Computed values

According to GGA-PBEsol, Zr4In3 (P6/mmm) has a second-order elastic constant C33 of 217.9 GPa, a second-order elastic constant C44 of 68.15 GPa, a νH of 0.217, a polycrystalline longitudinal sound velocity of 5.162 km s⁻¹, a vt (polycrystal) of 3.103 km s⁻¹ and a Debye temperature from elastic constants of 367.4 K. At the GGA-PBEsol level, Sc2PdAu3 (P4mm) shows a second-order elastic constant C33 of 247.4 GPa, a second-order elastic constant C44 of 59.93 GPa and a νH of 0.331. According to revPBE, L12 ScAl3 (Pm-3m) has a second-order elastic constant C33 of 173 GPa, a second-order elastic constant C44 of 67.3 GPa and a second-order elastic constant C66 of 67.3 GPa. At the GGA-PBEsol level, LaCu2GaGe (I4mm) shows a second-order elastic constant C33 of 144.7 GPa, a second-order elastic constant C44 of 47.90 GPa, an intraband plasma frequency ωp (isotropic average) of 5.368 eV, an ωp (basal plane) of 5.043 eV, an intraband plasma frequency ωp (E ∥ c) of 5.963 eV and a ⟨ρλ⟩ (orientational average) of 12.93 10⁻¹⁶ Ω m². According to r²SCAN, Ca2LaS3 (P-3m1) has a second-order elastic constant C33 of 111.7 GPa, a second-order elastic constant C44 of 54.81 GPa, a νH of 0.238, a polycrystalline longitudinal sound velocity of 5.832 km s⁻¹, a vt (polycrystal) of 3.419 km s⁻¹ and a Debye temperature from elastic constants of 391.8 K. In experiments on HfN (Fm-3m), the Poisson's ratio is 0.28 (sound velocity) and the Debye temperature is 421 K (calorimetric). According to SOGGA11, HfN (P63/mmc) (started as P63/mmc) has a second-order elastic constant C33 of 601.8 GPa, a second-order elastic constant C44 of 138.7 GPa, a νH of 0.234, a polycrystalline longitudinal sound velocity of 6.115 km s⁻¹, a vt (polycrystal) of 3.602 km s⁻¹ and a Debye temperature from elastic constants of 525.3 K. According to GGA-PBEsol, CrNi2AuN (P4/mmm) (remark: not the ground state) has a second-order elastic constant C33 of 437.4 GPa, a second-order elastic constant C44 of 83.55 GPa, a maximum spin magnetic moment on a single atom of 2.164 μB, a νH of 0.322, a polycrystalline longitudinal sound velocity of 5.486 km s⁻¹ and a vt (polycrystal) of 2.808 km s⁻¹. At the PBEsol0 level, CsTl2I3 (P-3m1) shows a second-order elastic constant C33 of 18.75 GPa, a second-order elastic constant C44 of 12.02 GPa, a νH of 0.322, a polycrystalline longitudinal sound velocity of 2.024 km s⁻¹, a vt (polycrystal) of 1.038 km s⁻¹ and a Debye temperature from elastic constants of 96.65 K. According to r²SCAN, FrKNaBi (P-3m1) (lattice fixed to that of FrKNaSb) has a second-order elastic constant C33 of 14.06 GPa, a second-order elastic constant C44 of 8.05 GPa, a νH of 0.247, a polycrystalline longitudinal sound velocity of 2.246 km s⁻¹, a vt (polycrystal) of 1.302 km s⁻¹ and a Debye temperature from elastic constants of 122.2 K. At the rev-vdW-DF2 level, MgIn2S4 (R-3m) shows a second-order elastic constant C33 of 48.15 GPa, a second-order elastic constant C44 of 10.67 GPa and a νH of 0.299. At the HISS level, Rb2GaF5 (P4/mmm) shows a second-order elastic constant C33 of 97.96 GPa, a second-order elastic constant C44 of 11.58 GPa, a νH of 0.269, a polycrystalline longitudinal sound velocity of 3.467 km s⁻¹, a vt (polycrystal) of 1.950 km s⁻¹ and a Debye temperature from elastic constants of 241.9 K. When Sr (Fm-3m) is measured, the C44 is 9.9 GPa (from measured phonon spectra). At the PBE+D3 level, Sr (Fm-3m) shows a second-order elastic constant C33 of 15.2 GPa, a second-order elastic constant C44 of 15.5 GPa and a second-order elastic constant C66 of 15.5 GPa. Experimentally, PbF2 (Fm-3m) has a C44 of 24.54 GPa (cubic, single crystal, 300 K). According to vdW-DF3-opt2, cubic PbF2 has a second-order elastic constant C33 of 108 GPa, a second-order elastic constant C44 of 21.4 GPa and a second-order elastic constant C66 of 21.4 GPa. At the r2SCAN+rVV10 level, brownmillerite Ca2Fe2O5 shows a second-order elastic constant C33 of 230 GPa, a second-order elastic constant C44 of 67.3 GPa and a second-order elastic constant C66 of 64.2 GPa. At the vdW-DF-cx level, LiAlSi2O6 (C2/c) shows a second-order elastic constant C33 of 271 GPa, a second-order elastic constant C44 of 95.0 GPa and a second-order elastic constant C66 of 81.9 GPa. When SiC (P63mc) is measured, the transverse speed of sound is 7.62 km/s (ceramic, pressureless sintered Regular Hexoloy, residual porosity, density 3.152 g/cm3, ultrasonic). When SiC (phase not stated) is measured, the Poisson's ratio is 0.14 (ceramic grade SiC-3), the longitudinal speed of sound is 11.82 km/s (ceramic, 293 K, sintered) and the Debye temperature is 1200 K (298 K). At the r²SCAN level, SiC (P3m1) shows a second-order elastic constant C33 of 549.5 GPa, a second-order elastic constant C44 of 134.6 GPa, a νH of 0.172, a polycrystalline longitudinal sound velocity of 12.10 km s⁻¹, a vt (polycrystal) of 7.618 km s⁻¹ and a Debye temperature from elastic constants of 1134 K. At the BEEF-vdW level, spinel-type K2Cd(CN)4 shows a second-order elastic constant C33 of 20.5 GPa, a second-order elastic constant C44 of 2.1 GPa and a second-order elastic constant C66 of 2.1 GPa. At the GGA-PBEsol level, KIn2TaSe4 (I-42m) shows a second-order elastic constant C33 of 31.48 GPa, a second-order elastic constant C44 of 3.57 GPa, a max. Γ phonon freq. (computed cell) of 274.1 cm⁻¹, a νH of 0.352, a polycrystalline longitudinal sound velocity of 2.382 km s⁻¹ and a vt (polycrystal) of 1.139 km s⁻¹. According to r2SCAN0, Cs2CuCl4 (Pnma) has a second-order elastic constant C33 of 23.1 GPa, a second-order elastic constant C44 of 1.4 GPa and a second-order elastic constant C66 of 4.6 GPa. At the HSE level, TaCo2Al5 (I4/mmm) (at 6 GPa) shows a second-order elastic constant C33 of 317.0 GPa, a second-order elastic constant C44 of 137.3 GPa, a νH of 0.210, a polycrystalline longitudinal sound velocity of 7.255 km s⁻¹, a vt (polycrystal) of 4.397 km s⁻¹ and a Debye temperature from elastic constants of 615.8 K. According to PBE0, Na3Li(SO4)2·6H2O (R3c) has a second-order elastic constant C33 of 53.7 GPa, a second-order elastic constant C44 of 13.8 GPa and a second-order elastic constant C66 of 16.0 GPa. At the GGA-PBEsol level, Sc3Rh2 (P-3m1) shows a second-order elastic constant C33 of 138.8 GPa, a second-order elastic constant C44 of 49.38 GPa, an intraband plasma frequency ωp (isotropic average) of 3.834 eV, an ωp (basal plane) of 3.438 eV, an intraband plasma frequency ωp (E ∥ c) of 4.522 eV and a ⟨ρλ⟩ (orientational average) of 13.91 10⁻¹⁶ Ω m². In the lab, TiO2 (P42/mnm) shows a C33 of 480 GPa (rutile, 298 K), a C44 of 124 GPa (rutile, 298 K) and a C66 of 193 GPa (rutile, single crystal). According to HSEsol, rutile TiO2 has a second-order elastic constant C33 of 561 GPa, a second-order elastic constant C44 of 136 GPa and a second-order elastic constant C66 of 256 GPa. According to GGA-PBEsol, SrRuP (P4/nmm) has a second-order elastic constant C33 of 35.75 GPa, a second-order elastic constant C44 of 16.77 GPa, a νH of 0.201, a polycrystalline longitudinal sound velocity of 4.106 km s⁻¹, a vt (polycrystal) of 2.511 km s⁻¹ and a Debye temperature from elastic constants of 288.5 K.